Reported measurements

[lab-measured] LuMnO3 (hexagonal, LuMnO3 type, P63cm, Z = 6, 298 K, cooled from 1100 °C, X-ray diffraction): unit cell volume = 359.5 Å³, or 11.98 Å³ per atom
[lab-measured] C7H9O5S (P-1, Z = 2, 150 K, diffraction): unit cell volume = 455.8 Å³, or 10.36 Å³ per atom
[lab-measured] H7C5N3 (P212121, 60 atoms per cell, 120 K, diffraction): unit cell volume = 516.2 Å³, or 8.60 Å³ per atom
[lab-measured] AgGaSe2 (I-42d, 16 atoms per cell, powder XRD): unit cell volume = 387.8 Å³, or 24.24 Å³ per atom
[lab-measured] Lu3Ga5O12 (garnet, Ia-3d, 160 atoms per cell): unit cell volume = 1803 Å³, or 11.27 Å³ per atom
[lab-measured] CdNd (CsCl type, Pm-3m, Z = 1, 298 K): unit cell volume = 55.7 Å³, or 27.85 Å³ per atom
[lab-measured] VRh3 (γ′, Cu3Au type, Pm-3m, Z = 1): unit cell volume = 54.18 Å³, or 13.55 Å³ per atom
[lab-measured] AgCl (NaCl type, Fm-3m, Z = 4, 298 K): unit cell volume = 170.6 Å³, or 21.33 Å³ per atom
[lab-measured] UO3 (UO3(I), hexagonal, P-3m1, 4 atoms per cell, X-ray diffraction): unit cell volume = 56.58 Å³, or 14.15 Å³ per atom
[lab-measured] CI4 (I-42m, Z = 2): unit cell volume = 392.6 Å³, or 39.26 Å³ per atom
[lab-measured] LuPO4 (zircon, I41/amd, Z = 4): unit cell volume = 275.5 Å³, or 11.48 Å³ per atom
[lab-measured] Ti2Ni (E9_3, Fd-3m, 96 atoms per cell): unit cell volume = 1439 Å³, or 14.99 Å³ per atom
[lab-measured] Na6MnS4 (P63mc, Z = 2, diffraction): unit cell volume = 492.1 Å³, or 22.37 Å³ per atom
[lab-measured] Gd2Zn17 (R-3m, hexagonal axes, 57 atoms per cell, diffraction): unit cell volume = 922.5 Å³, or 16.19 Å³ per atom
[lab-measured] RbClO4 (cubic H0_5, F-43m, 24 atoms per cell, high-temperature phase, stable above 279 C): unit cell volume = 456.5 Å³, or 19.02 Å³ per atom
[lab-measured] GdCo3B2 (P6/mmm, Z = 1, polycrystal, X-ray diffraction): unit cell volume = 67.17 Å³, or 11.19 Å³ per atom
[lab-measured] EuVO4 (tetragonal zircon-type, I41/amd, Z = 4, 300 K, powder XRD): unit cell volume = 333.3 Å³, or 13.89 Å³ per atom
[lab-measured] C6H11O6N15 (P-1, Z = 2, 104 K, diffraction): unit cell volume = 755.4 Å³, or 9.94 Å³ per atom
[lab-measured] Ho3Ga5O12 (garnet, Ia-3d, 160 atoms per cell, single crystal, 298 K): unit cell volume = 1858 Å³, or 11.61 Å³ per atom
[lab-measured] ScBO3 (R-3c, hexagonal axes, 30 atoms per cell): unit cell volume = 300.5 Å³, or 10.02 Å³ per atom
[lab-measured] NiS (P63/mmc, 4 atoms per cell, diffraction): unit cell volume = 54.41 Å³, or 13.60 Å³ per atom
[lab-measured] Li3N (C32 type (approximately), P6/mmm, Z = 1): unit cell volume = 45.01 Å³, or 11.25 Å³ per atom
[lab-measured] Gd3Al2 (Zr3Al2 type, P42/mnm, Z = 4): unit cell volume = 525.7 Å³, or 26.29 Å³ per atom
[lab-measured] OsB (P-6m2, 2 atoms per cell, experimental value quoted from the source's ref. 10): unit cell volume = 20.57 Å³, or 10.28 Å³ per atom
[lab-measured] LiGaSe2 (Pna21, Z = 4, diffraction): unit cell volume = 367.8 Å³, or 22.98 Å³ per atom
[lab-measured] ZnCe (cubic, Pm-3m, Z = 1): unit cell volume = 50.94 Å³, or 25.47 Å³ per atom
[lab-measured] La (γ, bcc, Im-3m, 2 atoms per cell, above 865 C): unit cell volume = 77.31 Å³, or 38.65 Å³ per atom
[lab-measured] PrFeSi2 (Cmcm, Z = 4, diffraction): unit cell volume = 280.8 Å³, or 17.55 Å³ per atom
[lab-measured] Ta (Im-3m, 2 atoms per cell, diffraction): unit cell volume = 36.13 Å³, or 18.06 Å³ per atom
[lab-measured] CdI2 (C6, P-3m1, 3 atoms per cell): unit cell volume = 107.1 Å³, or 35.71 Å³ per atom
[lab-measured] C6H13ClNO (P-1, Z = 2, 173 K, diffraction): unit cell volume = 372.7 Å³, or 8.47 Å³ per atom
[lab-measured] C5H4ON4 (P21/c, 56 atoms per cell, 123 K, diffraction): unit cell volume = 552.5 Å³, or 9.87 Å³ per atom